Simulation summary

Task: estimate the r²SCAN+rVV10 result for Br6In2MgPb (R3).
Answer: in-plane (ab) electron effective mass 1.0 m_0 and effective mass of electrons along the crystallographic c axis 0.77 m_0

Q: What does r²SCAN give for Ga3Ge2PdSc3 (P-62m)?
A: The plasma frequency is 3.12 eV, the r.m.s. Fermi speed is 4.12 ×10⁵ m/s, the ρ0 × λ is 21.9 ×10⁻¹⁶ Ω m², the ħω_p,min is 2.65 eV, the largest principal plasma frequency is 3.33 eV and the figure of merit ρλ along the optimal transport axis is 20.0 ×10⁻¹⁶ Ω m².

Q: What does r²SCAN give for Cs2RbTlPd2S4 (Cm)?
A: The lowest q = 0 optical phonon frequency ν_opt (minus sign if imaginary) is 34.08 1/cm, the average ε∞ is 6.226 and the mean long-wavelength refractive index is 2.495.

Task: estimate the SevenNet-0 (machine-learned potential) result for CuIn5S4Se4 (P-42m).
Answer: G_Hill 14.33 GPa, modulus of elasticity (Hill average) 37.08 GPa, C11 42.29 GPa, C12 26.26 GPa, C13 23.06 GPa and C33 40.70 GPa

Q: What does r²SCAN + SOC give for electrons in the conduction band of AgAlCd2O4 (I-42m) (remark: The undoped crystal's own electrons and holes change the coefficient by 10 μV/K or more up to 10¹⁸ per cm³ at 300 K, up to 10¹⁹ at 600 K and up to 10¹⁹ at 900 K, and the second set's often at heavier doping and lower temperature too. Those values hang on the gap, and on giving electrons and holes the same relaxation time. r2SCAN usually makes a gap too narrow. HSE06 gives these bands a gap of 1.34 eV)?
A: The Seebeck coefficient at 900 K and a carrier concentration of 1e+18 cm⁻³ is -124 uV/K, the Seebeck coefficient at 900 K and a carrier concentration of 1e+19 cm⁻³ is -129 uV/K and the Seebeck coefficient at 900 K and a carrier concentration of 1e+20 cm⁻³ is -101 uV/K.

Task: estimate the r²SCAN result for Cr4PdRu (F-43m).
Answer: unscreened plasma energy of the conduction electrons 3.44 eV, lowest plasmon energy ħω_pl 10.83 eV, αs (opaque sample) 32 %, T_vis of a 10 nm film 8 % and interband ε2 averaged over 800–2500 nm 78

Q: What does r²SCAN give for Hf5IrMn4 (P4/mmm)?
A: The ρλ along the worst axis is 89.9 ×10⁻¹⁶ Ω m².

Task: estimate the GGA-PBEsol result for CdMg4O6Zn (Pm).
Answer: formation energy from the elements -2.09 eV per atom

Task: estimate the r²SCAN result for Au2Ge3La (I4/mmm).
Answer: average Bader charge of La 1.62 e, average Bader charge of Au -0.87 e and average Bader charge of Ge 0.04 e

Task: estimate the GAM result for the (100) face of Ca2Ga3Ni2 (C2/m) (13.4 Å film).
Answer: electronic DOS in a window of about ±0.2 eV centered on the Fermi energy 0.610 states/eV per atom

Task: estimate the r²SCAN+U result for Cu3Fe4GdO12 (Im-3).
Answer: G 103 GPa, Young's modulus 265 GPa, Poisson ratio (ν) 0.29, density 6.31 g/cm^3, bulk modulus −V(∂P/∂V) 210 GPa and universal elastic anisotropy (AU) 0.00

Q: What does r²SCAN give for AlP3Si (Pnma) (at 600 K)?
A: The phonon thermal conductivity along the a axis is 6.1 W/mK, the lattice thermal conductivity κl in the b direction is 5.0 W/mK and the κL along c is 4.9 W/mK.

Q: What does r²SCAN+rVV10 shifted to the HSE06 gap give for MgGeF6·6H2O (P2_1/c)?
A: The refractive index nb at 589 nm is 1.37, the principal refractive index at 589 nm (35° from a) is 1.37 and the refractive index n for 589 nm light polarised at 43° to the c axis is 1.40.

Task: estimate the HSE result for FeLi6O4 (P4_2/nmc).
Answer: calculated min. direct gap 3.25 eV

Task: estimate the r²SCAN+U result for double perovskite NiO6Sr2U (remark: without scattering by spins).
Answer: BTE-calculated LTC along the a axis at room temperature using r2SCAN+U 3.35 W/mK, b-axis lattice thermal conductivity κl at room temperature from Boltzmann transport theory at the r²SCAN+U level 3.02 W/mK, lattice thermal conductivity along the c axis at room temperature (BTE, r2SCAN+U) 3.22 W/mK, largest principal value of the r2SCAN+U BTE lattice thermal conductivity tensor at room temperature 3.42 W/mK and κl,avg (300 K, isotopically pure, BTE, r²SCAN+U) 3.22 W/mK

Task: estimate the GGA-PBEsol result for chalcopyrite-type GeP2Zn.
Answer: lowest q = 0 optical phonon frequency ν_opt (minus sign if imaginary) 93.14 1/cm

Q: What does r²SCAN+rVV10 give for BaTe3 (P-42_1m) (at 300 K)?
A: The cutoff frequency for 50% of the phonon heat transport in 100 nm grains is 38 1/cm and the cutoff frequency for 90% of the phonon heat transport in 100 nm grains is 81 1/cm.

Task: estimate the r²SCAN+rVV10 result for Br11Nb4Rb (Pmma).
Answer: elastic modulus c44 6.8 GPa, elastic modulus c55 13.0 GPa and elastic modulus c66 28.2 GPa

Experiment gives C8H18N2O4 (C2/m) at ambient pressure a volume of 8.38 Å³/atom (298 K, diffraction).
Task: estimate the PET-OMat-S+D3(BJ) (machine-learned potential) result for C8H18N2O4 (C2/m) (at 4 GPa).
Answer: average volume per atom 6.9 Å³/atom

Q: What does r²SCAN+rVV10 give for Ba2Bi4NiRh (Amm2)?
A: The Ba 5d contribution to N(EF) in states per eV per Ba atom is 0.25, the Ni 3d contribution to N(EF) in states per eV per Ni atom is 0.58, the Rh 4d contribution to N(EF) in states per eV per Rh atom is 0.51, the Bi 6s contribution to N(EF) in states per eV per Bi atom is 0.028 and the Bi 6p contribution to N(EF) in states per eV per Bi atom is 0.34.

Q: What does GGA-PBEsol give for Nd2O5Ti (P2_1/c) (remark: 4f moments left out)?
A: The total magnetic moment per atom is 0.00 μ_B/atom.

Task: estimate the DD-RSH-CAM result for CdFHO (Pmn2_1).
Answer: calculated fundamental gap at the DD-RSH-CAM level 6.20 eV

Q: What does GGA-PBEsol give for Ni2SSe (P-4m2)?
A: The average volume per atom is 16.7 Å³/atom.

Task: estimate the r²SCAN result for MgO2Zn (P3m1) (remark: without LO-TO splitting).
Answer: highest Γ-point phonon frequency 541 1/cm

Q: What does r²SCAN give for BaB2O4 (R3c)?
A: The Ba phonon band center is 99 1/cm, the B phonon band center is 904 1/cm and the O phonon band center is 504 1/cm.

Q: What does r²SCAN give for CaCu2F9 (P321)?
A: The average phonon wavenumber is 275 1/cm, the Debye temperature θD from the average phonon frequency is 527 K, the widest phononic band gap is 73 1/cm, the zero-point energy is 51.1 meV per atom and the specific heat at constant volume at 298 K is 0.747 kJ/(kg K).

Task: estimate the r²SCAN result for AsLaSe3 (Pnma).
Answer: As NQCC (absolute value) 37.2 MHz and highest zero-field quadrupole resonance frequency of the As nuclei 20.7 MHz

Q: What does r²SCAN with HSE06 band edges give for Ba2Hf3O8 (C2/m) (remark: only lower bounds)?
A: The p-type limit of EF − EV is 1.21 eV and the n-type doping limit below the CBM is 0.17 eV.

Q: What does r²SCAN with HSE06 band edges give for F replacing Se (FSe) in CuGaSSe (I2_12_12_1) (in the growth that favours it most)?
A: The ΔEf(q = +1) with the Fermi energy at the VBM is 0.70 eV, the ΔEf(q = 0) with the Fermi energy at the VBM is 2.00 eV and the ΔEf(q = -1) with the Fermi energy at the VBM is 2.85 eV.

Task: estimate the r²SCAN result for LaO6TeTi (P-31c).
Answer: dNN(Ti–O) 1.98 Å, dNN(Te–O) 2.01 Å and dNN(La–O) 2.46 Å

Task: estimate the r²SCAN+rVV10 with HSE06 band edges result for the I4/mmm Rb2CaH4 (001)/Ia-3 Sc2O3 (100) interface.
Answer: barrier height for holes going from Rb2CaH4 to Sc2O3 1.31 eV and barrier height for electrons going from Sc2O3 to Rb2CaH4 0.05 eV

Q: What does r²SCAN give for the (010) surface of VO2F (Cc)?
A: The surface formation energy is 0.26 J/m².